In the lab, Cs2KTiF6 (Fm-3m) shows a volume of 18.93 Å³/atom (diffraction). r²SCAN+U predicts that Cs2KTiF6 in Immm, orthorhombic has a cell volume per atom of 18.9 A^3/atom.
r²SCAN gives Hf3Cu3N in Fd-3m, cubic a shear modulus μ of 90 GPa and a Young's modulus of 230 GPa.
r²SCAN and r²SCAN+rVV10 predicts that AgCd2InS4 in Cm, monoclinic has a low-frequency dielectric constant of 9.7.
r²SCAN gives K3Th2NpN6 in C2/m, monoclinic an average net Bader charge per K atom of 0.77 e, an average net Bader charge per Th atom of 2.38 e, an average net Bader charge per Np atom of 2.38 e and an average net Bader charge per N atom of -1.57 e.
r²SCAN gives VMnRu2 in P4/mmm, tetragonal a real part ε_1 of the complex permittivity for 633 nm light of 3.3 and an imaginary part of the dielectric function at 633 nm of 48.
Measurements on FeNi3 (Pm-3m) find a C11 of 246 GPa (298 K) and a C12 of 148 GPa (298 K). LAK predicts that awaruite (FeNi3) has an effective isotropic shear modulus μ of 98.4 GPa, an isotropic Young's modulus of 249 GPa, an orientation-averaged Poisson's ratio of 0.263, a c11 of 259 GPa, a c12 of 133 GPa and a c13 of 133 GPa.
HSE gives C_N in a-HfSiNO (atomic ratio Hf:Si:N:O = 18.2:18.2:18.2:45.5) (mean value for the sites sampled) (remark: this method failed its lab check in oxides; a learned potential made the glass) a (+2/0) thermodynamic transition level above the valence band edge of 1.49 eV, a (+2/0) thermodynamic transition level below the conduction band edge of 2.89 eV, a (+1/−1) thermodynamic transition level above the valence band edge of 1.68 eV, a (+1/−1) thermodynamic transition level below the conduction band edge of 2.71 eV, a (+2/−1) thermodynamic transition level above the valence band edge of 1.59 eV and a (+2/−1) thermodynamic transition level below the conduction band edge of 2.80 eV.
r²SCAN gives Rh2Al9 in P21/c a n(Rh 4d) per atom summed over filled states of 8.5, an occupied Rh 4d band centre relative to E_F of -3.72 eV, a n(Al 3p) per atom summed over filled states of 2.1 and an occupied Al 3p band centre relative to E_F of -4.04 eV.
GGA-PBEsol gives ScAgCd2 in Fm-3m (+1.6% biaxial strain in the (111) plane, other dimensions held) a calculated E_gap of 0.00 eV.
r²SCAN+rVV10 shifted to the HSE06 gap predicts that Rb2ZnPH in P21/m has a calculated absorption onset relative to the band gap of 0.16 eV, a direct absorption onset at α = 10 μm⁻¹ of 2.76 eV, an absorption coefficient at 589 nm from direct transitions of 0.00 per μm and a maximum theoretical PV efficiency for a 0.5-micrometer-thick absorber (direct absorption only) of 8.2 %.
Experimentally, Lu2Si2O7 (C2/m) has a volume of 12.51 Å³/atom (293 K, diffraction). GGA-PBEsol predicts that Lu2Si2O7 in C2/m has a cell volume per atom of 12.5 A^3/atom.
r²SCAN gives the (10-14) surface of Gd2VO2Se2 in R-3m a surface formation energy of 0.93 J/m².
r²SCAN gives Mg2SnO4 in Pbam, orthorhombic (T/K = 600) a frequency ω at which the normalized cumulative κ_L reaches 50% of 99 1/cm and a frequency ω at which the normalized cumulative κ_L reaches 90% of 339 1/cm.
LDA gives the Zn24S23 (0 1 0) surface in Pm, monoclinic a surface formation energy of 0.53 J/m².
r²SCAN+rVV10 with HSE06 band edges predicts that Mn_Bi in BiTeI in P2_1/m, monoclinic (Δμ from equilibrium with the host's decomposition products) has a ΔE_f(q = -1) with the Fermi energy at the VBM of 1.42 eV.
r²SCAN predicts that LiNb3O8 in P2_1/c, monoclinic has an electron effective mass for density of states calculations of 5.9 m_e, a conduction-band effective DOS at 300 K of 3.6e+20 per cm³, an energy distance from the lowest conduction band to the next of 0.00 eV, a hole effective mass of 4.9 m_e, a valence-band density-of-states effective mass of 5.6 m_e and a valence-band effective DOS at 300 K of 3.3e+20 per cm³.
HSE gives Cd3SSe2 in P31m, trigonal a calculated E_g (direct) of 1.665 eV.
r²SCAN predicts that Mg2NiRuSb2 in Ibam, orthorhombic has an unscreened Drude plasma energy of 2.84 eV, a minimum principal-axis bare plasma energy ħω_p,min of 2.54 eV, a lowest plasmon frequency of 17.00 eV, a percentage of solar radiation absorbed by an opaque slab of 56 %, a daylight transmittance of a 10 nm film of 44 % and a hyperbolic window width of 0.00 eV.
r²SCAN+rVV10 gives C_i in Sc3Sb2Te in Immm, orthorhombic a binding energy of a single interstitial C atom of -2.22 eV, a volume occupied by a single inserted C atom of 16.8 Å^3 and a M_tot(host cell + one C atom) − M_tot(host cell) of 0.00 μB.
r²SCAN+rVV10 shifted to the HSE06 gap predicts that Cs2CaCe2S6 in C2/m, monoclinic has a calculated absorption onset relative to the band gap of 0.20 eV, a direct absorption onset at α = 10 μm⁻¹ of 2.75 eV, an absorption coefficient at 589 nm from direct transitions of 0.00 per μm and a maximum theoretical PV efficiency for a 0.5-micrometer-thick absorber (direct absorption only) of 8.9 %.
r²SCAN predicts that Lu2PdAl6 in P-3m1, trigonal has an E_f of -0.55 eV per atom.
r²SCAN with HSE06 band edges predicts that Pm on Y's site in Y3ScO6 in Ia-3 has a number of unpaired spins in the 0 charge state (4f electrons not counted) of 0.00, a number of unpaired spins in the -1 charge state (4f electrons not counted) of 1 and a number of unpaired spins in the -2 charge state (4f electrons not counted) of 0.00.
HSE predicts that the La3MgAlS7 (11-20) surface in P6_3, hexagonal (terminated by La over LaS2, from the bulk band edges) has a surface ionisation energy of 4.79 eV.
r²SCAN predicts that Ca8RhZn2 in C2/m, monoclinic has a C44 of 9.4 GPa, a C55 of 8.3 GPa, a C66 of 12.5 GPa, a C15 of -5.5 GPa, a C25 of 1.3 GPa and a C35 of -2.1 GPa.
When unstrained ZnO (zinc blende, F-43m) is measured, the band gap is 3.27 eV. mBEEF predicts that ZnO in F-43m, cubic (uniaxial ε_[001] = +2.4%, ε_⊥ = 0) has a calculated E_g (direct) of 1.262 eV.
r²SCAN gives ThNi2H2 in P6/mmm a n(Th 6d) per atom summed over filled states of 3.0, an occupied Th 6d band centre relative to E_F of -3.29 eV, a n(Th 5f) per atom summed over filled states of 0.7, an occupied Th 5f band centre relative to E_F of -2.08 eV, a n(Ni 3d) per atom summed over filled states of 8.8 and an occupied Ni 3d band centre relative to E_F of -1.93 eV.
r²SCAN gives the 193Ir Mössbauer spectrum of Mg2IrGa in P63/mmc an Ir isomer shift δ (vs. Ir metal) of 0.65 mm/s.
r²SCAN predicts that Y2IrP in Amm2, orthorhombic has a Fermi-level density of states g(E_F) in the presence of SOC of 0.35 per eV per atom and a spin-orbit-corrected cohesive energy E_coh of 5.73 eV per atom.
HSE06 + SOC gives the junction between Si1−xGex (x = 0.625) and Ge1−xSnx (x = 0.0625), coherently strained to (001)-oriented Ge a CBO (Ge0.9375Sn0.0625 − Si0.375Ge0.625) of 0.175 eV, a VBO (Si0.375Ge0.625 − Ge0.9375Sn0.0625) of -0.349 eV, a calculated band gap of Si0.375Ge0.625 of 0.719 eV and a calculated band gap of Ge0.9375Sn0.0625 of 0.546 eV.
r²SCAN+SOC predicts that Ca_i^{×} in CaCuSn in P31m, trigonal (27-atom supercell, elemental reference states) (remark: doubtful: it includes the strain energy of another functional's geometry) has a ΔE_f of 2.18 eV.
r²SCAN predicts that CuFe2Rh3S8 in R3m (at 300 K) has a cutoff frequency for 50% of the phonon heat transport in 100 nm grains of 68 1/cm and a cutoff frequency for 90% of the phonon heat transport in 100 nm grains of 137 1/cm.
r²SCAN predicts that Ti6MnSn2 in P-62m, hexagonal has a shear modulus μ of 57.4 GPa, a Young's modulus of 147 GPa, a Poisson's ratio of 0.28, a crystal density of 6.06 g/cm3, an inverse volume compressibility of 112 GPa and a universal elastic anisotropy (A_U) of 0.32.